DFT results

Calculations on the neutral V_Y defect in YRu2Si2 (space group I4/mmm) (Y-rich conditions) with DFT-r2SCAN yield a defect formation energy of 5.1 eV.
Calculations on CsNa2BSe3 (space group Pmmn) with r2SCAN+rVV10 yield an energy above hull (E_hull) of 6 meV per atom, a crystal binding energy relative to isolated atoms of 3.50 eV/atom and a ρ_calc of 3.60 g/cm3.
Calculations on K2LiInAs2 (space group Cmce) with r2SCAN+rVV10 yield an rms vibrational amplitude of K in the a direction at 298 K of 0.141 Å, an RMS atomic displacement (K, b axis, 298 K) of 0.137 Å, a root-mean-square displacement of potassium along the c axis at 298 K of 0.136 Å, an rms vibrational amplitude of Li in the a direction at 298 K of 0.138 Å, an RMS atomic displacement (Li, b axis, 298 K) of 0.149 Å and a root-mean-square displacement of lithium along the c axis at 298 K of 0.137 Å.
Calculations on Pd14CuGa (space group Amm2) with DFT-r2SCAN yield a copper electric field gradient (Vzz) of 2.54 ×10²¹ V/m², an asymmetry parameter of the electric field gradient at Cu of 0.01, a size of the Cu NMR quadrupolar coupling CQ of 13.5 MHz, a max. NQR freq. (Cu) of 6.75 MHz, a gallium electric field gradient (Vzz) of -2.62 ×10²¹ V/m² and an asymmetry parameter of the electric field gradient at Ga of 0.40.
Calculations on ordered Ta1.8Nb0.2O5 (space group I-4) with DFT-r2SCAN (remark: without LO-TO splitting) yield a highest phonon wavenumber at q = 0 (without LO–TO splitting) of 1021 cm-1.
Calculations on Ta2CrTiMn2 (space group C2/m) with DFT-PBEsol (remark: without LO-TO splitting) yield a highest phonon wavenumber at q = 0 (without LO–TO splitting) of 419 cm-1.
With r2SCAN+rVV10, we obtain for W2SeS2Te (space group Cm) an atomic volume of 21 Å³ per atom.
Calculations on hcp Zn (space group P63/mmc) with rev-vdW-DF2 yield an elastic stiffness coefficient c66 of 68.5 GPa. Experimentally, it has a C66 of 63.6 GPa (single crystal, 295 K, ultrasonic pulse).